Calculated properties

Crystal  Symmetry  System  Theory  Remark  Result  measured
Li2Cu2HfS4  C2/m  -  DFT-r2SCAN  -  E above hull 33 meV per atom; cohesive energy 4.44 eV per atom; mass per unit volume 4.88 g/cm^3; formation energy per atom including spin-orbit coupling -1.199 eV per atom  -
CdSSe2  No. 12  -  DFT-r2SCAN  -  mean bond length at the S site for 4-fold coordination 2.540 angstrom  -
Ba2Co2PaO6 (barium cobalt protactinium oxide)  No. 166  -  r²SCAN+U  -  average partial charge on barium by Bader partitioning 1.59 e; average partial charge on cobalt by Bader partitioning 0.94 e; average partial charge on protactinium by Bader partitioning 2.89 e; average partial charge on oxygen by Bader partitioning -1.33 e  -
TaNi3 intermetallic  No. 69  -  DFT-r2SCAN  -  Debye temperature ΘD from the average sound velocity 421.6 K  -
Cs2BrClF2  I4mm  -  DFT-HSE06  -  calculated band-gap energy 4.40 eV  -
Ru2Si (ruthenium silicide)  No. 62  single antimony impurity atom  DFT-r2SCAN  it replaces Si; with a chemical potential of -1.32 eV for the replaced atom  dissolution energy from the elemental solute 0.69 eV  -
RuTcO4 (ruthenium technetium oxide)  No. 113  -  SCAN  -  mass per unit volume 6.78 g/cm^3  -
Hf2PtSe3STe2  No. 8  biaxially strained by +3% in the (001) plane, cell otherwise fixed  rVV10  without LO-TO splitting  ω_max(Γ) 327 cm⁻¹  -
Mg5Ni4Ag intermetallic  No. 123  -  DFT-r2SCAN  -  resistivity–mean free path product along the worst axis 19.6 ×10⁻¹⁶ Ω m²  -
wurtz-stannite AgCd2GaS4  -  (001) biaxial strain, ε = -1.5%  GLLB-SC  -  calculated band-gap energy 2.34 eV  unstrained AgCd2GaS4 (Pmn21): band gap 2.15 eV (300 K)
CoIrAsO6  No. 163  300 K  r²SCAN+U  -  median phonon MFP for thermal transport 54 nm; median vg (heat carriers) 3.1 km/s; median lifetime of the phonons responsible for heat conduction 15 ps  -
Sn4Si3GeSe12  No. 1  -  rVV10  -  cell volume per atom 28.1 Å^3/atom  -
ordered Hf0.5Zr0.5O2  No. 7  -  HSE06+BSE  -  binding energy of the lowest zero-momentum exciton 0.592 eV; lowest bright exciton energy 5.288 eV; refractive index n at 589 nm with electron-hole interaction 2.299  -
BaGa2Si2 (barium gallium silicide)  No. 164  -  PET-OMat-S (machine-learned potential)  -  C11 75.67 GPa; C12 23.58 GPa; C13 33.42 GPa; C33 68.42 GPa; C44 -76.81 GPa  -
CoU2F10·8H2O  P21/c  -  r²SCAN+U+rVV10  -  fully spin-polarised energy range at the top of the valence band 0.00 eV; width of the fully spin-polarized energy window above the CBM 0.00 eV  -
Zn3Mn5O8 (zinc manganese oxide)  No. 217  -  r²SCAN+U, by a search for non-collinear orders  -  net moment μ_net with unconstrained spin directions 2.43 μB per formula unit  -
CaAu11Ge (calcium gold germanide)  No. 12  -  DFT-r2SCAN  -  cell volume per atom 19.0 Å^3/atom  -
TmFeO3  Pnma  (100) surface, ending in 2 O over Tm  r²SCAN+U  4f levels left out  occupied surface-state energy relative to the VBM 0.18 eV; mean in-plane tensile surface stress 0.9 N/m  -
NiSnBi intermetallic  No. 166  -  r²SCAN+rVV10  -  average atomic basin volume of nickel from Bader analysis 15.5 Å3; average atomic basin volume of tin from Bader analysis 21.2 Å3; average atomic basin volume of bismuth from Bader analysis 31.7 Å3  -
ZrTi2Ga intermetallic  No. 123  -  DFT-r2SCAN  -  CIELAB lightness 79; a* value 0.00; CIELAB yellow-blue coordinate b* 0.00; colour coordinate C* (CIELAB) 0.00  -
ZrTe5 (zirconium telluride)  No. 8  electrons in the conduction band  HSE06+SOC  -  S (300 K, doping 1e+18 cm⁻³) -358 μV/K; S (300 K, doping 1e+19 cm⁻³) -216 μV/K; S (300 K, doping 1e+20 cm⁻³) -114 μV/K; S (300 K, doping 1e+21 cm⁻³) -38 μV/K  -
Cd2AsCl2  No. 14  chlorine vacancy, crystallographic site 4e, x/a = 0.42, y/b = 0.2, z/c = 0.92  r²SCAN+rVV10 with HSE06 band edges  -  (+/-) charge transition level above the VBM 0.98 eV; (+/-) charge transition level below the CBM 0.92 eV  -
Nd2Zn15Ge2 (neodymium zinc germanide)  No. 166  -  DFT-r2SCAN  -  cell volume per atom 16.3 Å^3/atom  volume 16.53 Å³/atom (diffraction)
C14H30CuN8O2S2  No. 2  -  r²SCAN+rVV10  -  total magnetic moment per atom 0.02 μB per atom  -
amorphous Ge23In9Sb5Se63  -  -  r²SCAN+rVV10  a learned potential made the glass  mass density ρm 4.674 g/cm^3; modulus of elasticity in tension 21.157 GPa; ⟨CN⟩ 2.833; mean nearest-neighbour bond distance 2.493 angstrom; formation energy relative to the pure elements -0.277 eV per atom  -
Mg4Ag5In intermetallic  No. 123  -  DFT-r2SCAN  -  bulk modulus 71 GPa  -
K2NaGaP2 (potassium sodium gallium phosphide)  No. 72  -  DFT-HSE06  -  calculated smallest direct band-gap energy Eg,dir 2.16 eV  -
cubic Laves phase YPt2 (110) on top of vacancy-ordered double perovskite Cs2ZrCl6 (110)  -  -  r²SCAN+rVV10  -  shortest interatomic distance across the interface 2.82 angstrom; interface dipole (ID) 0.41 eV  -
Cs3Sm2HoTe6 (cesium samarium holmium telluride)  No. 12  -  r²SCAN+rVV10 shifted to the HSE06 gap  4f levels left out  calculated onset–gap separation (E_onset − E_gap) 0.84 eV; direct optical absorption onset E_onset at 10 μm⁻¹ 2.80 eV; α_dir(589 nm) 0.00 per μm; theoretical maximum power conversion efficiency of a 0.5 μm thick solar cell from direct absorption 5.7 %  -
Ba2ZrOSe3  No. 71  -  r²SCAN+rVV10  -  me* along c 0.36 m₀; electron effective mass along b 0.52 m₀; electron effective mass along [100] 2.0 m₀  -
K3TmSc2O6 (potassium thulium scandium oxide)  No. 12  -  DFT-r2SCAN  -  heat of formation -3.04 eV per atom  -
RbZnMoF6 (rubidium zinc molybdenum fluoride)  No. 74  -  r²SCAN+U  -  average atomic basin volume of rubidium from Bader analysis 29.6 Å3; average atomic basin volume of zinc from Bader analysis 8.4 Å3; average atomic basin volume of molybdenum from Bader analysis 13.0 Å3; average atomic basin volume of fluorine from Bader analysis 15.4 Å3  -